DFT results

C2CuGaNb4 (P-6m2), (11-20) facet, 4.7 Å thick film by HSE06 hybrid DFT → D(E) averaged from about 0.2 eV below to about 0.2 eV above EF 0.354 states/eV per atom
AlLaZn3 (I4mm), uniaxial strain ε = -1.6% along [110] by HLE17 → D(E) averaged from about 0.2 eV below to about 0.2 eV above EF 0.645 states/eV per atom
Al5IrNi3Pt (P4mm) by HSEsol → D(E) averaged from about 0.2 eV below to about 0.2 eV above EF 0.237 states/eV per atom
S2SnTe2Ti (P3m1) by LDA+SOC → D(E) averaged from about 0.2 eV below to about 0.2 eV above EF 0.394 states/eV per atom
MoTa3 (P2/m) by AM05 → D(E) averaged from about 0.2 eV below to about 0.2 eV above EF 1.039 states/eV per atom, average Fermi velocity 4.561 10⁵ m/s
CHfNb (P3m1) by DFT-LDA → D(E) averaged from about 0.2 eV below to about 0.2 eV above EF 0.921 states/eV per atom, average Fermi velocity 2.974 10⁵ m/s
NbMo4, (010) film, about 9 Å thick ({110} on the underlying cubic axes), with Re for the outermost Mo by DFT-LDA → D(E) averaged from about 0.2 eV below to about 0.2 eV above EF 0.868 states/eV per atom
Cu2Ga2La (P4/nmm), same cell size and shape as LaRh2Ga2 by MS-B86bl → D(E) averaged from about 0.2 eV below to about 0.2 eV above EF 0.626 states/eV per atom
GdInPt2 (P6_3/mmc), (10-10) facet, 11.8 Å thick film by HISS → D(E) averaged from about 0.2 eV below to about 0.2 eV above EF 0.403 states/eV per atom, spin polarization ratio near the Fermi energy 5.22 %, largest local spin magnetic moment μ_spin 7.134 Bohr magnetons
Co2Ir3RhRu4 (C2) by DFT (PBEsol) → D(E) averaged from about 0.2 eV below to about 0.2 eV above EF 1.012 states/eV per atom, spin polarization ratio near the Fermi energy 2.46 %
NbRu5 (P-62m) by DFT (PBEsol) → D(E) averaged from about 0.2 eV below to about 0.2 eV above EF 0.993 states/eV per atom, G_Hill 166.1 GPa, E_VRH 422.3 GPa, single-crystal elastic constant C11 514.0 GPa, single-crystal elastic constant C12 212.9 GPa, single-crystal elastic constant C13 178.0 GPa
FeOPdTe (P4/nmm), ε = -1.5% along [110], all other strain components zero by optB88-vdW+U → D(E) averaged from about 0.2 eV below to about 0.2 eV above EF 0.424 states/eV per atom, spin polarization ratio near the Fermi energy -0.97 %, largest local spin magnetic moment μ_spin 3.842 Bohr magnetons
D022 TaPd3 (I4/mmm), at 5 GPa by DFT (PBEsol) → D(E) averaged from about 0.2 eV below to about 0.2 eV above EF 0.348 states/eV per atom, average Fermi velocity 5.387 10⁵ m/s
NbCr5 (Cmmm) by r2SCAN meta-GGA → D(E) averaged from about 0.2 eV below to about 0.2 eV above EF 0.595 states/eV per atom
AlSr (R-3m) by r2SCAN meta-GGA → D(E) averaged from about 0.2 eV below to about 0.2 eV above EF 0.504 states/eV per atom, average Fermi velocity 3.389 10⁵ m/s
MoSiB4 (P6/mmm), on the lattice of MoAlB4 by DFT (PBEsol) → D(E) averaged from about 0.2 eV below to about 0.2 eV above EF 0.483 states/eV per atom, intraband plasma frequency ωp (isotropic average) 6.617 eV, ab-plane unscreened plasma frequency 7.091 eV, unscreened plasma frequency along c 5.549 eV, mean ρ0 × λ over crystal directions 6.627 10⁻¹⁶ Ω m², ρλ perpendicular to the c-axis 5.845 10⁻¹⁶ Ω m²
AuInSb2 (P-4m2), same cell size and shape as InGaSb2 by HSE06 hybrid DFT → D(E) averaged from about 0.2 eV below to about 0.2 eV above EF 0.467 states/eV per atom
C2P2TiV3 (P3m1) by v2-sregTM → D(E) averaged from about 0.2 eV below to about 0.2 eV above EF 0.366 states/eV per atom
AlNbRu2 (P4/mmm), -1.5% (100) biaxial strain, out-of-plane dimension fixed by AM05 → D(E) averaged from about 0.2 eV below to about 0.2 eV above EF 0.300 states/eV per atom, average Fermi velocity 4.731 10⁵ m/s, strain-induced change in total energy 12.72 meV/atom, average of the two in-plane principal stresses (tension taken as positive) -9.239 GPa
CaPdAl (P4/nmm) by r2SCAN meta-GGA → D(E) averaged from about 0.2 eV below to about 0.2 eV above EF 0.530 states/eV per atom, intraband plasma frequency ωp (isotropic average) 5.365 eV, ab-plane unscreened plasma frequency 6.233 eV, unscreened plasma frequency along c 2.944 eV, mean ρ0 × λ over crystal directions 12.12 10⁻¹⁶ Ω m², ρλ perpendicular to the c-axis 9.174 10⁻¹⁶ Ω m²
S3TeZr2 (P3m1) by r2SCAN meta-GGA → D(E) averaged from about 0.2 eV below to about 0.2 eV above EF 0.208 states/eV per atom
CoGa5Ir6 (Immm), (001) facet, 6.4 Å thick film by DFT-LDA (remark: doubtful) → D(E) averaged from about 0.2 eV below to about 0.2 eV above EF 1.012 states/eV per atom, largest local spin magnetic moment μ_spin 0.587 Bohr magnetons
Ba6CaMg (I4/mmm), (100) facet, 6.4 Å thick film by HSE12s → D(E) averaged from about 0.2 eV below to about 0.2 eV above EF 0.911 states/eV per atom
CoO2Pd delafossite, +2.4% [11-20]/[0001] shear strain by DFT (PBEsol) → D(E) averaged from about 0.2 eV below to about 0.2 eV above EF 0.191 states/eV per atom, average Fermi velocity 4.466 10⁵ m/s, intraband plasma frequency ωp (isotropic average) 3.555 eV, mean ρ0 × λ over crystal directions 22.59 10⁻¹⁶ Ω m², strain-induced change in total energy 1.123 meV/atom, stress in shear 1.487 GPa [expt.: CoO2Pd (R-3m): plasma energy 4.13 eV (in the basal plane, at 295 K, from the optical conductivity, on a single crystal)]
Ti3Te2 (I4/mmm) by mBEEF → D(E) averaged from about 0.2 eV below to about 0.2 eV above EF 0.751 states/eV per atom
dihafnium nitride (P4_2/mnm) by DFT (PBEsol) → D(E) averaged from about 0.2 eV below to about 0.2 eV above EF 0.409 states/eV per atom
Ba2BrN2 (C2/c), uniaxial strain ε = -2.4% along [100] by r²SCAN+SOC → D(E) averaged from about 0.2 eV below to about 0.2 eV above EF 0.446 states/eV per atom
S2Se4TiW2 (P3m1), uniaxial strain ε = -3.6% along [11-20] by DFT (PBEsol) → D(E) averaged from about 0.2 eV below to about 0.2 eV above EF 0.188 states/eV per atom
Zr2TaSe4Te2 (P3m1) by DFT-LDA → D(E) averaged from about 0.2 eV below to about 0.2 eV above EF 0.408 states/eV per atom
AgPd5 (P4/mmm), (110) facet, 11.7 Å thick film by optB88-vdW (remark: doubtful) → D(E) averaged from about 0.2 eV below to about 0.2 eV above EF 1.659 states/eV per atom
Br3HgRb (Pm-3m) by DFT-LDA → D(E) averaged from about 0.2 eV below to about 0.2 eV above EF 0.179 states/eV per atom
Au2CoCuSn4 (P3m1), (11-20) facet, 8.2 Å thick film by r²SCAN+rVV10 → D(E) averaged from about 0.2 eV below to about 0.2 eV above EF 0.603 states/eV per atom